compound, space group, system, functional, remark, result, lab value
Ba7Pt2Au2In, I4/mmm, -, r²SCAN, -, formation enthalpy -0.6 eV per atom, -
Cs₃Ge₂Cl₉, P3m1, -, r²SCAN+rVV10, -, electron density-of-states effective mass 1.3 m_e; effective conduction band density of states (300 K) 3.7e+19 per cm³; energy separation between the two lowest conduction bands 2.56 eV; hole effective mass 2.2 m_e; valence band DOS mass 4.4 m_e; VB effective density of states at 300 K 2.3e+20 per cm³, -
TeSe2O6, R3, -, HSE06, -, calculated direct gap Eg^dir 2.28 eV; calculated energy gap including spin-orbit interaction 1.96 eV; calculated SOC-corrected minimum direct gap 1.97 eV, -
HfZrRh2Sb2, R3m, -, r²SCAN, -, modulus of elasticity in shear 69.8 GPa; Young's modulus 181 GPa; ν 0.30; density ρ 9.64 g/cm3; K 151 GPa; universal elastic anisotropy (AU) 0.01, -
Ca23Ge4AsO32, P1, -, r²SCAN, the magnetic order is undecided, largest atomic magnetic moment 0.14 μ_B; magnetization 0.01 T, -
NiCu₂Zn, P4/mmm, -, r²SCAN, -, "temperature coefficient of resistivity at 300 K 0.36 % per K; ρ(77 K) 0.59 μΩ-cm; ρ_wire (8 nm, 300 K, best of three axes) 16 μΩ-cm; current-weighted average electron MFP ⟨ℓ⟩ at 300 K 30 nm; Drude scattering time τ at 300 K 34 fs; κel at 300 K from the Wiedemann–Franz relation 180 W m-1 K-1", -
In₃Sb₂As, I4/mmm, -, LDA, -, DOS within ~0.2 eV of EF 0.581 states/eV per atom, -
Sc6WO12, R-3, -, HSE06, -, atomic volume 11 Å³/atom, volume = 11.66 Å³/atom (diffraction)
ZrTiGe4, P2/c, 2 + 2 superlattice, PBEsol, -, DOS within ~0.4 eV of EF 0.361 states/eV per atom, -
AgMgVO₄, I4̄, -, r²SCAN, -, elastic constant C16 0.9 GPa, -
InGeSbO₆, P4₂nm, -, r²SCAN, signs depend on the cell's orientation, piezo constant e15 0.13 C m⁻²; piezo constant e31 0.04 C m⁻²; piezo constant e33 -0.04 C m⁻², -
Ca₄HfSi₄O₁₄·5H₂O, P1, -, r²SCAN+rVV10, -, atomic volume 10 Å³/atom, -
V₂ReS₆, Cm, uniaxial strain ∥ [010]: +1.5%, vdW-DF-cx, -, DOS within ~0.2 eV of EF 0.432 states/eV per atom, -
BaSrMg₂SiGe, Imm2, -, HSE06, -, DOS within ~0.4 eV of EF 0.069 states/eV per atom; alloy formation enthalpy from the P4mm parent compounds BaSrMg₂Si₂ and BaSrMg₂Ge₂ 0.144 meV atom⁻¹, -
Co₂IrPt, R3̄m, -, r²SCAN, -, density of states at the Fermi level 1.01 per eV per atom, -
tetragonal TmAgTe₂, -, -, r²SCAN0, -, atomic volume 29 Å³/atom, -